The electron affinity of silver (Ag) is 126 kJ/mol. The electron affinity of the iridium (Ir) atom is 151 kJ/mol. The measured electron affinity of iodine (I) is 295 kJ/mol. In the gas phase, bismuth (Bi) has an electron affinity of 91 kJ/mol as a free atom. The electron affinity of the lanthanum (La) atom is 54 kJ/mol. Gallium (Ga)'s electron affinity is 29 kJ/mol. The element europium (Eu) has an electron affinity of 11 kJ/mol. What is the electron affinity of sodium (Na)? It is 53 kJ/mol. The element silicon (Si) has an electron affinity of 134 kJ/mol. Thorium (Th)'s electron affinity is 59 kJ/mol.